body-centered cubic arsenic
functional: DFT (r2SCAN)
ratio of absorption cross-section to particle volume for a small sphere suspended in water at wavelengths of 400 to 700 nm: 4.3 μm²/μm³
ratio of absorption cross-section to particle volume for a small sphere suspended in water at wavelengths of 700 to 1350 nm: 1.1 μm²/μm³

Cr5Ga intermetallic in Cmmm
functional: DFT (r2SCAN)
modulus of rigidity (G): 114 GPa
elastic modulus (E): 255 GPa
Poisson's ratio ν: 0.12
theoretical density: 6.84 g cm⁻³
bulk modulus: 111 GPa
universal elastic anisotropy (AU): 0.11

Mo4GaTe4Se4 in F-43m
functional: SevenNet-0 (machine-learned potential)
volume per atom: 24.1 Å³/atom
experiment: volume = 23.03 Å³/atom (diffraction)

Hf2ZrIr6Pt3 in C2/m, +0.75% biaxial strain in the (001) plane
functional: DFT (r2SCAN)
lowest optical-branch frequency at the BZ center (negative for an imaginary mode): 87.37 1/cm

tungsten molybdenum selenide WMo2Se6 in P3m1
functional: r2SCAN + spin-orbit coupling
remark: The undoped crystal's own electrons and holes change the coefficient by 10 μV/K or more up to 10¹⁸ per cm³ at 900 K, and the second set's often at heavier doping and lower temperature too. Those values hang on the gap, and on giving electrons and holes the same relaxation time. r2SCAN usually makes a gap too narrow. HSE06 gives these bands a gap of 1.30 eV
undoped conductivity σ divided by scattering time τ at 600 K: 0.00044 ×10¹⁸ per Ω m s
undoped conductivity σ divided by scattering time τ at 900 K: 0.021 ×10¹⁸ per Ω m s

thorium iridium silicide ThIrSi3 in I4mm
functional: DFT (r2SCAN)
Th 6d orbital occupancy per atom: 2.8
band center ε_6d − EF of occupied Th states: -3.93 eV
Th 5f orbital occupancy per atom: 0.7
band center ε_5f − EF of occupied Th states: -2.15 eV
Ir 5d orbital occupancy per atom: 8.1
band center ε_5d − EF of occupied Ir states: -4.11 eV

PrPdSn in Pnma
functional: DFT (r2SCAN)
volume per atom: 23.9 Å³/atom
experiment: volume = 23.26 Å³/atom (diffraction)

TiNbCP in P-3m1
functional: DFT (r2SCAN)
electric field gradient Vzz at Ti: -0.29 ×10²¹ V/m²
EFG asymmetry parameter η at the Ti site: 0.00
magnitude of CQ(Ti): 1.73 MHz
highest NQR transition frequency for Ti: 0.372 MHz
electric field gradient Vzz at Nb: -1.01 ×10²¹ V/m²
EFG asymmetry parameter η at the Nb site: 0.00

(O2)Zn2F5 in Cmmm
functional: DFT (r2SCAN)
bulk elastic modulus: 86 GPa

C6H3OP in Pnma
functional: hybrid DFT (HSE06)
theoretical bandgap energy: 4.75 eV

KNbO3/CaHf0.5Ti0.5O3 on NdScO3(001)
functional: a dielectric-dependent hybrid + spin-orbit coupling
remark: this method failed a lab check: barrier for electrons
conduction band discontinuity ΔEc (positive if higher in CaHf0.5Ti0.5O3): 1.572 eV

potassium titanium molybdenum oxide K2TiMoO6 in I4mm
functional: DFT (r2SCAN)
formation energy per atom: -2.54 eV/atom